compound, symmetry, system, experiment, method, calculated band gap E_g [eV]
ScNbO₄, C2/m, -, "ScNbO4 (monoclinic wolframite-type, P2/c): band gap = 4.8 eV (powder, UV-vis diffuse reflectance)", LAK, 3.9
Cs₂SiTeS₂, C2/m, -, -, HSE06, 3.3
Ba₂ScTaSe₆, R-3m, -, -, HSE06, 0.2
RbNaGa₂H₈, R-3, -, -, HSE06, 6.3
fluorite-type CoSi2, Fm-3m, -1% biaxial strain in the (001) plane, -, OFR2, 0.0
CsSrVSe4, P21/m, -, -, HSE06, 1.9
YScN₂, R-3m, -, -, HSE06, 0.9
AsTeCl, P6₃mc, same cell size and shape as AsSeCl, -, PBEsol+D3(BJ), 0.7